First-principles data

When tetragonal CaPtAl6 (P4/mmm) is calculated with DFT-r2SCAN, the shear elastic modulus is 42 GPa and the Young's modulus E is 109 GPa.
When the (0001) surface plane of AlB2-type TaB2 (P6/mmm) is calculated with the study of adsorption in HSE06 (starting from r2SCAN's structures), the HSE06 ΔE_ads(H) is -1.118 eV.
When orthorhombic PrAsTe (Pnma) is calculated with the study of doping limits (r2SCAN+rVV10, against HSE06's band edges), the n-type doping limit below the conduction band minimum is -0.676 eV and the p-type dopability limit above the valence band edge is -0.57 eV.
We ran DFT-r2SCAN on BaIrP (P213) and found that its plasma frequency ωp is 2.41 eV, its rms electron group velocity at EF is 4.30 ×10⁵ m/s and its ρ·λ is 37.8 ×10⁻¹⁶ Ω m².
We ran DFT-r2SCAN on monoclinic Pd2Cl5F3 (Cm) (remark: without LO-TO splitting) and found that its highest-frequency Γ mode without LO–TO splitting is 623 cm-1.
When gallium nitride (10-10) with an yttrium dihydride overlayer is calculated with DFT-r2SCAN, the interface energy E_int is 0.63 J m-2.
When monoclinic Rb2Ce2MgSe6 (C2/m) is calculated with r2SCAN+rVV10, the electron effective mass for density of states calculations is 28 mₑ, the conduction band effective density of states Nc at 300 K is 3.7e+21 cm⁻³, the energy distance from the lowest conduction band to the next is 0.00 eV, the effective mass of holes is 2.8 mₑ, the valence band DOS mass is 6.9 mₑ and the Nv at 300 K is 4.5e+20 cm⁻³.
When beryllium telluride (001) with a dinickel germanide overlayer is calculated with r2SCAN with HSE06 band edges (remark: this method failed a lab check: a barrier's change between two contacts on one III–V crystal; this method failed a lab check: a barrier's change between two nitrides or other such compounds on Si or Ge), the n-type barrier height is 2.06 eV and the p-type barrier height is 0.35 eV.
We ran r2SCAN+rVV10 on cubic zinc sulfide (110) with a silver(111) overlayer, fit 3 and found that its closest atomic contact across the interface is 2.51 Å and its interfacial dipole energy is -0.422 eV.
When InAsTe3 (P21/m) is calculated with DFT-HSE06, the calculated minimum direct band gap is 0.43 eV, the calculated SOC-corrected band gap is 0.12 eV, the theoretical density is 6.11 g cm⁻³ and the energy above the lowest-energy combination of other phases is 51 meV atom⁻¹.
When tetragonal Y2MgTiN (P4/mmm) is calculated with DFT-r2SCAN, the n(Y 4d) per atom summed over filled states is 2.2, the occupied Y 4d band center relative to the Fermi level is -1.51 eV, the n(Ti 3d) per atom summed over filled states is 2.7, the occupied Ti 3d band center relative to the Fermi level is -1.50 eV, the n(N 2p) per atom summed over filled states is 4.2 and the occupied N 2p band center relative to the Fermi level is -4.05 eV.
We ran r2SCAN with HSE06 band edges on Y vacancy in YSi3N5 (P212121) (in the growth that favours it most) and found that its formation energy for EF in the middle of the band gap is 3.59 eV.
In experiments on GeS2 (Fdd2), the volume is 24.82 Å³/atom (diffraction). When orthorhombic GeS2 (Fdd2) is calculated with BEEF-vdW, the volume per atom is 28 A^3/atom.
When a molybdenum disilicide (101)/LaAsTe(001) stack is calculated with r2SCAN+rVV10 with HSE06 band edges (remark: this method failed a lab check: a barrier's change between two metals on one substrate), the n-type barrier height is 0.03 eV.
When a phosphorus substitutional on sulfur (P(S)) in rhombohedral Ac2SH4 (R-3m) (1-in-7 replacement) is calculated with DFT-PBEsol, the total spin magnetic moment of the cell is 0.926 Bohr magnetons and the max. atomic spin moment ms is 0.424 Bohr magnetons.
We ran HISS on cubic TaPd (Pm-3m) and found that its calculated bandgap energy is 0.0 eV.
We ran DFT-r2SCAN on tetragonal GdYSe2F2 (P4mm) and found that its energy above the convex hull is 20 meV atom⁻¹, its cohesive energy Ec is 5.67 eV per atom and its theoretical density is 6.79 g cm⁻³.
When LiHoS2 (Fd-3m) is calculated with PBEsol, with the gap widened to HSE06's (remark: 4f levels left out), the optical dielectric constant ε∞ with the gap opened to match HSE06 is 5.3 and the static dielectric constant with the band gap corrected to the HSE06 value is 19.5.
When α-Tb2S3 (temp. 600 K) is calculated with DFT-r2SCAN, the 50% thermal conductivity accumulation frequency is 51 cm-1 and the 90% thermal conductivity accumulation frequency is 130 cm-1.
We ran DFT-r2SCAN on cubic Ba12Zn6Al (Im-3) and found that its magnetic moment at the Al site is 0.04 Bohr magnetons.
When RuInGa2 (P21/c) (temperature: 300, bands: hse06, carriers: holes, doping: 19) is calculated with phonons at Γ and the response to a field (r2SCAN+rVV10), the εs (AMSET input) is 32.3 and the effective polar phonon frequency in energy units is 28 meV.
When rhombohedral RbGdO2 (R-3m) (temp. 300 K) is calculated with DFT-r2SCAN, the phononic part of the thermal conductivity is 6.9 W/m·K, the κ_lat without phonon-isotope scattering is 7.0 W/m·K, the phonon thermal conductivity for a grain size of 100 nm is 5.3 W/m·K, the lattice component of thermal diffusivity is 3.3 mm²/s, the isochoric heat capacity Cv is 2.08 MJ/(m³ K) and the heat-capacity-weighted anharmonic phonon linewidth as a percentage of frequency is 2.0.
We ran DFT-r2SCAN on orthorhombic La2Cu5Si3 (Ibam) and found that its ε2^inter(3 eV) is 12 and its ε2^inter(5 eV) is 8.5.
When triclinic C32H30N10O4S2 (P-1) is calculated with DFT-r2SCAN, the r2SCAN-calculated gap in the absence of spin-orbit effects is 2.19 eV.
When monoclinic Au3AgSn3 (Cm) ((100) plane strained biaxially by -1%) is calculated with TM, the calculated bandgap energy is 0.0 eV.
Measurements on NaCaPO4 (Pna21) find a volume of 12.04 Å³/atom (diffraction). When NaCaPO4 (Cmcm) is calculated with r2SCAN+U, the volume per atom is 13 A^3/atom.
We ran DFT-r2SCAN on LaSn3 (P63/mmc) and found that its Vzz(La) is 6.23 ×10²¹ V/m², its η of the EFG at La is 0.00, its magnitude of the La quadrupole coupling constant is 31.0 MHz, its max. NQR freq. (La) is 6.65 MHz, its Vzz(Sn) is -10.7 ×10²¹ V/m² and its η of the EFG at Sn is 0.29.
We ran HSE06+SOC on β-AgBiSe2 and found that its Seebeck coefficient at zero doping and 300 K with 1/τ(E) ∝ DOS(E) is -536 μV/K, its Seebeck coefficient at zero doping and 600 K with 1/τ(E) ∝ DOS(E) is -272 μV/K and its Seebeck coefficient at zero doping and 900 K with 1/τ(E) ∝ DOS(E) is -168 μV/K.
We ran r2SCAN+rVV10 on magnesium stannide (111) with a CoPt(101) overlayer and found that its closest atomic contact across the interface is 2.57 Å and its interfacial dipole energy is 1.76 eV.
When C2H2Cl2Cu2N3 (Pnna) is calculated with r2SCAN+rVV10 shifted to the HSE06 gap, the refractive index na at 589 nm is 1.89, the index of refraction along b at a wavelength of 589 nm is 2.01 and the RI at 589 nm (along c) is 1.40.
When rhombohedral ordered Hg0.5Zn0.5Se (R3m) is calculated with r2SCAN+rVV10 shifted to the HSE06 gap, the static refractive index n(0) is 2.89, the high-frequency dielectric constant ε∞ is 8.35, the refractive index at 589 nm is 2.95, the Δn(λ → ∞) is 0.008, the birefringence value (Δn) at λ = 589 nm is 0.221 and the photon energy at which the direct absorption coefficient reaches 1 μm⁻¹ is 0.78 eV.
We ran DFT-PBEsol on tetragonal VMn8 (I4/mmm) and found that its near-Fermi-level density of states (DOS, window half-width ≈ 0.2 eV) is 1.637 states/eV per atom, its spin polarisation in the vicinity of the Fermi level is 40.92 % and its max. atomic spin moment ms is 1.105 Bohr magnetons.